Ionization energy
- lutetium: 524 kJ/mol
- hafnium: 659 kJ/mol
- tantalum: 728 kJ/mol
- tungsten: 759 kJ/mol
- rhenium: 756 kJ/mol
- osmium: 814 kJ/mol